DFT results

r2SCAN predicts that Ag2GeTeO6 (P-31c, trigonal) (T = 300 K) has a κ_lat of 2.1 W/m-K, an isotopically pure κph of 2.2 W/m-K, a κL at 100 nm grain size of 2.0 W/m-K, a phonon thermal diffusivity Dph of 0.87 mm²/s, an isochoric heat capacity per unit volume of 2.48 MJ/(m³ K) and a heat-capacity-weighted anharmonic phonon linewidth as a percentage of frequency of 3.2.
r2SCAN+rVV10 gives AuF (P21/m) (at 600 K) a κ_lat of 4.3 W/m-K, an isotopically pure κph of 4.3 W/m-K, a κL at 100 nm grain size of 3.7 W/m-K, a phonon thermal diffusivity Dph of 1.6 mm²/s, an isochoric heat capacity per unit volume of 2.76 MJ/(m³ K) and a heat-capacity-weighted anharmonic phonon linewidth as a percentage of frequency of 4.8.
r2SCAN predicts that zircon-type hafnium(IV) silicate (T = 300 K) has a κ_lat of 20 W/m-K, an isotopically pure κph of 20 W/m-K, a κL at 100 nm grain size of 11 W/m-K, a phonon thermal diffusivity Dph of 7.9 mm²/s, an isochoric heat capacity per unit volume of 2.56 MJ/(m³ K) and a heat-capacity-weighted anharmonic phonon linewidth as a percentage of frequency of 1.0. In experiments on it, the thermal conductivity is 13.3 W/(m K) (polycrystal, 97.6% dense, 303 K, laser flash and hot disk).
r2SCAN gives Ca8N4Se (F-43m, cubic) (T = 300 K) a κ_lat of 1.9 W/m-K, an isotopically pure κph of 1.9 W/m-K, a κL at 100 nm grain size of 1.4 W/m-K, a phonon thermal diffusivity Dph of 1.2 mm²/s, an isochoric heat capacity per unit volume of 1.59 MJ/(m³ K) and a heat-capacity-weighted anharmonic phonon linewidth as a percentage of frequency of 4.3.
r2SCAN gives RbTmO2 (R-3m) (at 300 K) an a-axis phonon thermal conductivity κph of 11 W/m-K, a lattice contribution to the b-axis thermal conductivity of 11 W/m-K and a lattice thermal conductivity along [001] of 5.1 W/m-K.
r2SCAN+rVV10 predicts that Sr5Bi2Te2S6 (P-3m1) (at 300 K) has a κ_lat of 2.6 W/m-K, an isotopically pure κph of 2.6 W/m-K, a κL at 100 nm grain size of 1.8 W/m-K, a phonon thermal diffusivity Dph of 1.9 mm²/s, an isochoric heat capacity per unit volume of 1.37 MJ/(m³ K) and a heat-capacity-weighted anharmonic phonon linewidth as a percentage of frequency of 1.5.
r2SCAN gives Ho2CuGe4O12 (P-1, triclinic) (T = 600 K) an a-axis phonon thermal conductivity κph of 2.1 W/m-K, a lattice contribution to the b-axis thermal conductivity of 2.2 W/m-K and a lattice thermal conductivity along [001] of 2.0 W/m-K.
r2SCAN gives LaYO2Se (P2_1/m, monoclinic) (T = 600 K) a κ_lat of 2.8 W/m-K, an isotopically pure κph of 2.9 W/m-K, a κL at 100 nm grain size of 2.3 W/m-K, a phonon thermal diffusivity Dph of 1.4 mm²/s, an isochoric heat capacity per unit volume of 1.96 MJ/(m³ K) and a heat-capacity-weighted anharmonic phonon linewidth as a percentage of frequency of 3.8.
r2SCAN+U predicts that MnFe3O5 (Cmcm, orthorhombic) (T = 600 K) has an a-axis phonon thermal conductivity κph of 3.6 W/m-K, a lattice contribution to the b-axis thermal conductivity of 2.5 W/m-K and a lattice thermal conductivity along [001] of 2.2 W/m-K.
r2SCAN+U predicts that TaVO4 (C2/m) (at 600 K) has a κ_lat of 6.8 W/m-K, an isotopically pure κph of 6.8 W/m-K, a κL at 100 nm grain size of 4.8 W/m-K, a phonon thermal diffusivity Dph of 2.3 mm²/s, an isochoric heat capacity per unit volume of 2.97 MJ/(m³ K) and a heat-capacity-weighted anharmonic phonon linewidth as a percentage of frequency of 3.2.
r2SCAN gives LaSiO3F (P-62c) (at 300 K) a κ_lat of 2.0 W/m-K, an isotopically pure κph of 2.0 W/m-K, a κL at 100 nm grain size of 1.7 W/m-K, a phonon thermal diffusivity Dph of 0.88 mm²/s, an isochoric heat capacity per unit volume of 2.29 MJ/(m³ K) and a heat-capacity-weighted anharmonic phonon linewidth as a percentage of frequency of 2.1.